First-principles data

Calculations on interstitial H in Ca(N3)2 [Fddd] (in equilibrium with the phases into which the crystal would decompose) with r²SCAN with HSE06 band edges yield an E_form at the VBM (q = +1) of -0.26 eV, an E_form at the VBM (q = 0) of 1.86 eV and an E_form at the VBM (q = -1) of 5.12 eV. Calculations on Cu2ZnSiSeSTe2 [Cm] with DFT-r2SCAN yield a min. optical phonon freq. at Γ (imag. as negative) of 59.49 1/cm. With DFT-r2SCAN, we obtain for trigonal V6C5 (at 300 K) (remark: metallic, and in good metals electrons carry most of the heat; the lattice part leaves out scattering by electrons, so may be too high) an electronic thermal conductivity at 300 K from the Wiedemann–Franz law (PBEsol) of 13 W m⁻¹ K⁻¹, a κL along a in a single 100 nm grain of 20 W m⁻¹ K⁻¹, a lattice thermal conductivity along the b axis within a single 100 nm grain of 20 W m⁻¹ K⁻¹ and a grain-interior phonon thermal conductivity parallel to c at 100 nm grain size of 18 W m⁻¹ K⁻¹. With DFT-r2SCAN, we obtain for SmPS [#62] a S a-axis RMS displacement at 298 K of 0.075 Å, a u_rms(S) along b at 298 K of 0.073 Å and a S c-axis RMS displacement at 298 K of 0.082 Å. With DFT-r2SCAN, we obtain for barium metasilicate [#19] (at 6 GPa) an average electron effective mass of 0.43 m₀. Calculations on Ca4Ag3Al [#25] with DFT-r2SCAN yield a number of electrons in occupied 4d states per Ag atom of 9.9, a centre of gravity of the occupied Ag 4d states with respect to the Fermi energy of -5.14 eV, a number of electrons in occupied 3p states per Al atom of 3.1 and a centre of gravity of the occupied Al 3p states with respect to the Fermi energy of -1.50 eV. Calculations on AuInGa [P4/nmm] with DFT-r2SCAN yield a density of states at the Fermi energy of 0.30 per eV per atom. With r²SCAN+rVV10, we obtain for C49 ZrSi2(010) with a hexagonal Ru(10-11) overlayer a work of separation of 5.84 J/m2, a minimum distance across the interface d_min of 2.34 Å and a Φ(film) − Φ(substrate) of -0.41 eV. Calculations on PdAgAuBi [#216] with DFT-r2SCAN yield a density of states at the Fermi energy of 0.20 per eV per atom. Calculations on hexagonal gadolinium chloride with DFT-r2SCAN yield a G-modulus of 20.0 GPa, a Young's modulus of elasticity of 51.1 GPa, a Poisson ratio of 0.28, a volumetric mass density of 4.46 g/cm³, an incompressibility K of 34.4 GPa and an A^U of 1.7. When it is measured, the density is 4.52 g/cm³ (hexagonal, 273 K). With DFT-r2SCAN, we obtain for Ag6Au5Sn [#71] an unscreened Drude plasma frequency ħω_p of 6.94 eV, a minimum principal-axis bare plasma energy ħω_p,min of 6.02 eV, a LSPR quality factor −ε′/ε″ (λ = 633 nm) of 2.1, a solar absorptance of an opaque sample of 18 %, a T_lum (film thickness 10 nm) of 37 % and a width of the hyperbolic frequency range of 0.00 eV. Calculations on KNaCoO3 [C2/c] with r²SCAN+U yield an average volume per atom of 13.3 Å³ per atom. With r²SCAN+U shifted to the HSE06 gap, we obtain for AcCoNbO6 [C2] a refractive index in the long-wavelength limit of 2.26, an ε∞ of 5.13, a refractive index at a wavelength of 589 nm of 2.40, a Δn(λ → ∞) of 0.147, a double refraction for 589 nm light of 0.196 and an Abbe coefficient of 11. Calculations on Sn4Te5 [#87] with MACE-MPA-0 (machine-learned potential) (remark: without LO-TO splitting) yield a maximum zone-center phonon frequency (no LO-TO splitting) of 108 1/cm. Calculations on MgSiO3 [R3c] with TPSS yield an average volume per atom of 8.5 Å³ per atom. Experiment gives MgSiO3 (Pbca) a volume of 10.43 Å³/atom (diffraction). With HSE06+D3, we obtain for Sn2Sb2Te5 [#164] a theoretical energy band gap of 0.18 eV. Calculations on V3MnFe [#12] with DFT-r2SCAN yield a magnetization of 0.12 T and a spin polarisation P(EF) of 43 %. Calculations on Co8N [#225] (+3% shear strain between [001] and [110]) with DFT-r2SCAN yield a DOS near EF (about ±0.2 eV) of 0.765 states/eV per atom, a DOS spin polarization near EF of -68.14 %, a maximum local spin moment of 2.092 μ_B, a strain energy per atom of 3.532 meV atom⁻¹ and a τ of 3.689 GPa. With DFT-HSE06, we obtain for YScIn2N4(0 1 0) surface [#11] (8.3 Å film) a surface electron affinity χ of 3.47 eV. Calculations on GaB15Se16 [#8] with r²SCAN+D4 yield a net magnetic moment μ of 0.00 μB/atom. Calculations on p-type carriers in AgZrF5 [#71] with r²SCAN + SOC yield an absolute Seebeck coefficient S(T = 900 K) at doping level N = 1e+18 cm⁻³ of 824 uV/K, an absolute Seebeck coefficient S(T = 900 K) at doping level N = 1e+19 cm⁻³ of 626 uV/K, an absolute Seebeck coefficient S(T = 900 K) at doping level N = 1e+20 cm⁻³ of 427 uV/K and an absolute Seebeck coefficient S(T = 900 K) at doping level N = 1e+21 cm⁻³ of 226 uV/K. Calculations on TiAuAl2 [#123] with DFT-r2SCAN yield a volumetric mass density of 7.89 g/cm³, an energy above the lowest-energy combination of other phases of -22 meV atom⁻¹, an energy of cohesion of 4.36 eV per atom and a N(EF) of 0.44 per eV per atom. With DFT-r2SCAN, we obtain for CrB-type HfAl a ⟨v_F²⟩^(1/2) of 0.57 ×10⁶ m/s, an ω_log of 14 meV, an Allen–Dynes root-mean-square phonon frequency ω2 of 19 meV, a product λ⟨ω²⟩ of electron-phonon coupling strength and mean-square phonon energy of 150 meV², a λ-weighted median phonon energy of 12 meV and a ħω_max of 50 meV. Calculations on CeCu2Al5 [Immm] with DFT-r2SCAN yield a theoretical energy band gap of 0.00 eV. Calculations on MgZn2-type TiZn2 with DFT-r2SCAN yield a G-modulus of 78.2 GPa, a Young's modulus of elasticity of 192 GPa, a Poisson ratio of 0.23, a volumetric mass density of 6.70 g/cm³, an incompressibility K of 118 GPa and an A^U of 0.01. Calculations on C19H11NO2 [Pc] with r²SCAN+rVV10 yield an average electron effective mass of 12.00 m₀. Calculations on cubic ZnS(110) with a tetragonal YSi2(001) overlayer with r²SCAN+rVV10 (remark: this method failed a lab check: work of separation) yield a work of separation of 0.530 J/m2. With mBJ, we obtain for silica [#40] (at 8 GPa) an average electron effective mass of 0.60 m₀. As measured, SiO2 (amorphous) has an electron mass of 0.5 m_e (film, tunnelling effective mass, thermally grown thin oxide, Fowler-Nordheim tunnelling). Calculations on K4Pa3UO12 [#229] with DFT-r2SCAN yield a m(U) of 0.91 μ_B. With DFT-r2SCAN, we obtain for Y2WIr3 [#194] an unscreened Drude plasma frequency ħω_p of 3.95 eV, a minimum principal-axis bare plasma energy ħω_p,min of 3.16 eV, a lowest bulk plasmon energy of 15.98 eV, a solar absorptance of an opaque sample of 43 %, a T_lum (film thickness 10 nm) of 18 % and a width of the hyperbolic frequency range of 0.00 eV. With r²SCAN+rVV10, we obtain for SrInAlTe4 [P4/nbm] a Bader partial charge averaged over Sr sites of 1.52 e, a Bader partial charge averaged over In sites of 0.85 e, a Bader partial charge averaged over Al sites of 1.98 e and a Bader partial charge averaged over Te sites of -1.09 e. With DFT-r2SCAN, we obtain for V5CrRu6 [#65] a m(Cr) of 2.89 μ_B.